r2SCAN+rVV10 predicts that Cs4Sr3Br10 (I4/mmm, no. 139) has a Bader volume averaged over Cs sites of 43.8 Å^3, a Bader volume averaged over Sr sites of 18.3 Å^3 and a Bader volume averaged over Br sites of 46.0 Å^3.

r2SCAN+rVV10 gives BaSrZnS3 (Pnma, no. 62) a Ba 5p orbital occupancy per atom of 6.0, an occupied Ba 5p band centre relative to the VBM of -11.96 eV, a Zn 3d orbital occupancy per atom of 10, an occupied Zn 3d band centre relative to the VBM of -6.04 eV, a S 3p orbital occupancy per atom of 5.4 and an occupied S 3p band centre relative to the VBM of -1.58 eV.

a learned potential, on a structure that the potential relaxed and DFT didn't predicts that SnGeO4 (P2/c) has an equilibrium volume V_0 from ML force field relaxation only (no DFT relaxation) of 10.22 A^3/atom, a formation energy from a machine-learning potential on its own relaxed structure without DFT relaxation of -1.967 eV/atom and an energy relative to competing phases from a machine-learning potential, on a geometry optimized with the potential but not with DFT of 36 meV/atom.

r²SCAN gives ordered Hf0.75Zr0.25O2 (P-1, no. 2) (at 600 K) a lattice thermal conductivity κ_L in the a direction of 4.8 W/(m·K), a lattice thermal conductivity along the b axis of 4.3 W/(m·K) and a κ_L along c of 5.3 W/(m·K).

r²SCAN gives gamma′-WCo3 a net magnetization of 0.26 T and a spin polarization P at the Fermi energy of -39 %.

r²SCAN gives AgZn2AlO4 (I-42m, no. 121) an energy above the convex hull of 91 meV/atom, a cohesive energy E_c of 4.41 eV/atom and a crystal density of 5.65 g/cc.

r2SCAN with HSE06 band edges gives the point defect N_O in Ca3ZrSi2O9 (P21/c, no. 14) (site 4e at 0.38 0.61 0.73) a trap level E_t − E_v (+1/0) of 1.14 eV, a trap depth E_c − E_t (+1/0) of 5.19 eV, a trap level E_t − E_v (0/-1) of 2.21 eV and a trap depth E_c − E_t (0/-1) of 4.13 eV.

r²SCAN gives Zr3C2N (C2/c, no. 15) a free-carrier plasma frequency of 5.20 eV, an RMS Fermi velocity of 8.11 ×10⁵ m/s, a λ × ρ_0 of 15.1 ×10⁻¹⁶ Ω m², a smallest principal plasma frequency of 4.97 eV, a highest plasma frequency ω_p in any direction of 5.31 eV and a resistivity × MFP along the best axis of 14.3 ×10⁻¹⁶ Ω m².

r²SCAN predicts that CaRhSi2 (Pnma, no. 62) has an energy width ΔE of the hyperbolic window of 0.00 eV and an average imaginary part of the interband relative permittivity (800–2500 nm) of 30.

r2SCAN with spin–orbit coupling gives holes in La2PdS3 (C2/c, no. 15) a thermopower S with 1e+18 carriers/cm³ at 900 K of 692 uV/K, a thermopower S with 1e+19 carriers/cm³ at 900 K of 499 uV/K, a thermopower S with 1e+20 carriers/cm³ at 900 K of 301 uV/K and a thermopower S with 1e+21 carriers/cm³ at 900 K of 106 uV/K.

rVV10 gives SnGe3O6 (R3) (at 1 GPa) a lowest Γ-point phonon frequency excluding acoustic modes (imaginary reported as negative) of 123.3 cm-1.

Experimentally, CuGeO3 (Pmma) has a volume of 11.95 Å³/atom (diffraction). r2SCAN+U+rVV10 predicts that CuGeO3 (C2/m, no. 12) has a volume per atom of 11.2 A^3/atom.

EAM (force field) predicts that PtAg3 (Pm-3m) (at 2 GPa) has a lowest Γ-point phonon frequency excluding acoustic modes (imaginary reported as negative) of 108.4 cm-1.

r2SCAN+rVV10 gives RbK2Bi (Fm-3m, no. 225) an average electron effective mass of 0.12 m_e.

r2SCAN with HSE06 band edges predicts that the point defect Zn_P in NaZnP (P4/nmm, no. 129) (in the growth that favours it most) has a midgap formation energy of 2.09 eV.

Experiment gives unstrained CdS (F-43m) a volume of 24.81 Å³/atom (diffraction). PET-MAD-S 1.6+D3(BJ) (machine-learned potential) predicts that rocksalt CdS (+0.5% uniaxial strain along [110]) has a volume per atom of 19.9 A^3/atom.

r²SCAN gives Mg2Co (I4/mcm) a μ_Mg of -0.05 Bohr magnetons and a μ_Co of 1.49 Bohr magnetons.

r²SCAN gives Ca2GaGe3 (Cm, no. 8) a volume per atom of 21.7 A^3/atom.

r2SCAN+rVV10 gives Na2InSbSe4 (P2/m) an electron m* at 10° relative to the a axis of 0.29 m_e, an electron effective mass along the b axis of 0.33 m_e and an electron effective mass m_e* at 10° from the (001) normal of 0.43 m_e.

r²SCAN predicts that MgPt4CuAl2 (R-3m, no. 166) has a volume-specific absorption cross-section σ_abs/V of a small sphere in H₂O (400–700 nm) of 24 μm²/μm³ and a volume-specific absorption cross-section σ_abs/V of a small sphere in H₂O (700–1350 nm) of 4.8 μm²/μm³.

r²SCAN predicts that TbPdTl (P-62m, no. 189) (remark: metallic, and in good metals electrons carry most of the heat) has a κ_el at room temperature from the Wiedemann–Franz relation of 14 W/(m·K), a ratio of bulk modulus to shear modulus of 3.11, a longitudinal speed of sound of 3.36 km/s, a transverse wave speed c_T of 1.60 km/s, an average speed of sound of 1.79 km/s, a Debye temperature of 190 K and a minimum lattice thermal conductivity κ_min of 0.46 W/(m·K).

r2SCAN+rVV10 gives ordered Na0.5Li0.5TlCl2 (Imma, no. 74) a Bader volume averaged over Na sites of 9.2 Å^3, a Bader volume averaged over Li sites of 4.2 Å^3, a Bader volume averaged over Tl sites of 30.1 Å^3 and a Bader volume averaged over Cl sites of 32.3 Å^3.

r2SCAN+rVV10 gives C4H8Cl2NpO3 (C2/c) an energy above the convex hull of 171 meV/atom, a cohesive energy E_c of 4.53 eV/atom, a crystal density of 3.22 g/cc and a formation energy per atom including spin-orbit coupling of -0.892 eV/atom.

r2SCAN+rVV10 predicts that Ag2RuCl6 (P-1, no. 2) has a density-of-states mass of conduction electrons of 1.9 m_e, a 300 K effective density of conduction-band states N_C of 6.6e+19 cm^-3, an energy separation to the next conduction band of the same spin of 0.12 eV, an effective hole mass of 3.5 m_e, a valence-band density-of-states effective mass of 5.1 m_e and a 300 K effective density of valence-band states N_V of 2.9e+20 cm^-3.